orthorhombic NbFeAl (#74) was studied in r2SCAN meta-GGA, where its bulk modulus B equals 162 GPa.
Within r2SCAN meta-GGA, PdCrO2 delafossite is found to have a bulk modulus B of 190 GPa.
tetragonal ErMn4Al8 (#139) was studied in r2SCAN meta-GGA, where its bulk modulus B equals 97 GPa.
Within r2SCAN meta-GGA, tetragonal LuSb2O4Cl (#123) is found to have a bulk modulus B of 87 GPa.
Experiment gives ZnSiP2 (I-42d) a bulk modulus of 97.5 GPa (powder). Within r2SCAN meta-GGA, tetragonal zinc silicon phosphide (#115) is found to have a bulk modulus B of 94 GPa.
rhombohedral Fe4Co3 (#166) was studied in r2SCAN meta-GGA, where its bulk modulus B equals 198 GPa.
NASICON-type lithium iron(III) phosphate was studied in r²SCAN+U, where its bulk modulus B equals 100 GPa.
Within r2SCAN meta-GGA, rhombohedral Lu6MoO12 (#148) is found to have a bulk modulus B of 164 GPa.
YMgPd5P2 (P4/mmm) was studied in r2SCAN meta-GGA, where its bulk modulus B equals 145 GPa.
triclinic C28H34CdN6O10 (#2) was studied in r²SCAN+rVV10, where its bulk modulus B equals 19 GPa.
tetragonal HfAuIn2 (#123) was studied in r2SCAN meta-GGA, where its bulk modulus B equals 112 GPa.
Within r2SCAN meta-GGA, orthorhombic HfZrO (#31) is found to have a bulk modulus B of 174 GPa.